DFT results

crystal, symmetry, case, functional, remark, result, expt.
Ti5B6, Cmmm, -, r2SCAN, -, net magnetization 0.00 μ_B/atom, -
Y2Ni3Si5, Ibam, "(021) surface, ending in Y2Ni3Si5 over Y2Ni3Si5", r2SCAN, -, E_surf 1.54 J/m2, -
LaSiP3, "Pna2_1, no. 33", temperature: 300, r2SCAN, -, "κ_L along the highest-κ direction at 300 K (r2SCAN, BTE) 8.37 W m-1 K-1; Tr(κ_L)/3 of the isotopically pure material at 300 K (BTE, r2SCAN functional) 5.59 W m-1 K-1; τ_4ph⁻¹/τ_tot⁻¹ for heat-carrying modes (r2SCAN-BTE, T = 300 K) 4.2 %; κ-weighted median phonon MFP (r2SCAN, BTE, 300 K) 55.9 nm; a-axis lattice thermal conductivity at 300 K (r2SCAN, phonon BTE) 5.25 W m-1 K-1; b-axis κ_l at T = 300 K obtained by solving the BTE with the r²SCAN functional 2.85 W m-1 K-1", -
Pt2GaCrO8, "Cmmm, no. 65", at 300 K, r2SCAN, -, v_median of heat carriers along the axis of largest κ 3.3 km/s; median lifetime of heat-carrying phonons along the direction of highest thermal conductivity 19 ps, -
B3AsO6, P212121, face: (0 1 3), r2SCAN, with most of the surface rearranged, equilibrium morphology flatness 1.28, -
Sr3Sc2O5Br2, "I4/mmm, no. 139", -, HSE06, -, calculated lowest direct bandgap 6.01 eV; calculated band gap including spin-orbit coupling 5.80 eV, -
Rb2UTe3O12, "R-3m, no. 166", -, r2SCAN, -, mean net atomic charge of Rb from Bader analysis 0.92 e; mean net atomic charge of U from Bader analysis 2.84 e; mean net atomic charge of Te from Bader analysis 3.33 e; mean net atomic charge of O from Bader analysis -1.22 e, -
CsCl-type CuZr, -, +4.5% uniaxial strain along [111], MEAM (force field), without LO-TO splitting, top zone-centre optical mode 190 cm-1, -
V3Mn, Cmcm, -, r2SCAN, -, spectral position of the reflectivity minimum 460 nm; reflectance R(λ_dip) 52 %, -
BaCa4Te5, "C2/m, no. 12", -3% biaxial strain in the (001) plane, r2SCAN, -, average volume per atom 33.3 Å³ per atom, -
Tb4N2Se3, "C2/m, no. 12", -, r2SCAN, -, low-frequency dielectric constant 15.3, -
K3AlP2, P-1, "P vacancy, site 2i at 0.41 0.41 0.96", r2SCAN+rVV10 with HSE06 band edges, further charges may be stable, (3+/2+) level relative to the valence band maximum 0.19 eV; (3+/2+) level's depth below the conduction band minimum 1.22 eV; (2+/+) level relative to the valence band maximum 0.71 eV; (2+/+) level's depth below the conduction band minimum 0.70 eV; (+/0) level relative to the valence band maximum 1.36 eV; (+/0) level's depth below the conduction band minimum 0.04 eV, -
CdZn2Te3, Cc, "Li on Cd's site, in the growth that favours it most", r2SCAN+rVV10 with HSE06 band edges, -, "formation energy (charge 0, Fermi level at VBM) 0.89 eV; formation energy (charge -1, Fermi level at VBM) 0.95 eV", -
Sr2SnS3, "Immm, no. 71", conduction-band electrons, HSE06 + spin-orbit coupling, -, maximum power factor divided by relaxation time at 300 K 28 ×10¹⁰ W/(m K² s); maximum power factor divided by relaxation time at 600 K 74 ×10¹⁰ W/(m K² s); maximum power factor divided by relaxation time at 900 K 110 ×10¹⁰ W/(m K² s), -
SrSbBiO6, P312, "+3% uniaxial strain along [11-20], other dimensions held", PBEsol, -, minimum optical phonon frequency ω_min at the Γ point (imaginary modes negative) 103.5 cm-1; mean high-frequency relative permittivity 4.123; directionally averaged long-wavelength refractive index 2.031, -
RaCuAmO2(BO3), "P4bm, no. 100", -, r2SCAN+U, -, d_NN(B–O) 1.38 Å; d_NN(Cu–O) 1.96 Å; d_NN(Am–O) 2.47 Å; d_NN(Ra–O) 2.82 Å, -
TiV7, "R-3m, no. 166", -, r2SCAN, -, average volume per atom 14.1 Å³ per atom, -
MgCd2ZnO4, Imma, "F on O's site, site 8h at 0 0.02 0.26, in the growth that favours it most", r2SCAN with HSE06 band edges, further charges may be stable, formation energy ΔE_f with the Fermi level at the center of the bandgap -0.59 eV, -
RbHg2ScTe4, "I222, no. 23", -, HLE16, -, electron band mass 1.17 m_0, -
Ba4AgAu3, Pmm2, -, r2SCAN, -, B_0 30 GPa, -
Ca2ZnNAs(100) surface, "P2_1/m, no. 11", 12.7 Å film, HSE06, -, surface electron affinity (EA) 1.57 eV, -
Ga4SnS7, Pmn21, -, HSE06, -, calculated lowest direct bandgap 3.64 eV; calculated band gap including spin-orbit coupling 3.55 eV; calculated smallest direct gap including spin–orbit coupling (SOC) 3.61 eV, "Ga4SnS7 (Pc): band gap 3.1 eV; Ga4SnS7 (monoclinic, Pc): band gap 3.1 eV"
La12Sn3TcO24, "R-3, no. 148", -, r2SCAN, the magnetic order is undecided, largest site-resolved magnetic moment 3.53 Bohr magnetons; volume magnetization μ_0M 0.08 T; energy of the lowest non-ferromagnetic order relative to the ferromagnetic state 0.0 meV per magnetic atom, -
Rb3Bi2(PO4)3, "Ia-3d, no. 230", -, r2SCAN, -, calculated density 5.36 g/cc; energy relative to competing phases 109 meV atom⁻¹; cohesive energy (E_coh) 4.68 eV per atom, -
Na4Pb, I4/m, -, r2SCAN, -, spectral position of the reflectivity minimum 520 nm; reflectance R(λ_dip) 52 %, -
CaPd2SiP, "I4mm, no. 107", +1% uniaxial strain along [100], HSE03, -, electronic density of states near the Fermi level (within about 0.2 eV) 0.339 states/eV per atom, -
MAX-phase Cr2GaN, -, -, r2SCAN, -, imaginary part of the interband dielectric function at 3 eV 14; imaginary part of the interband dielectric function at 5 eV 10, -
Cr4Si4O13, "P-1, no. 2", -, r2SCAN+U, -, mean Cr Bader volume 9.7 Å3; mean Si Bader volume 2.8 Å3; mean O Bader volume 14.1 Å3, -
Ni2Si(101) surface, "I4/mmm, no. 139", no spin, r2SCAN, -, work function Φ 4.54 eV, Ni2Si (Pnma): work function 4.94 eV
C18H28Cl4N4O10S2Zn(100) surface, "P-1, no. 2", "H termination above H (out of CH2), half a layer of H, C, CH (out of CH2) and H", r2SCAN+rVV10, -, half the trace of the surface stress tensor (tensile positive) 0.1 N/m, -
TiPt8, I4/mmm, -2% uniaxial strain along [110], GFN1-xTB (tight binding), -, energy difference ΔE with respect to the unstrained lattice 1.407 meV atom⁻¹; stress along the uniaxial loading direction (positive for tension) -1.367 GPa, -
CeIn2, "Cmmm, no. 65", -, r2SCAN, -, formation energy -0.55 eV per atom, -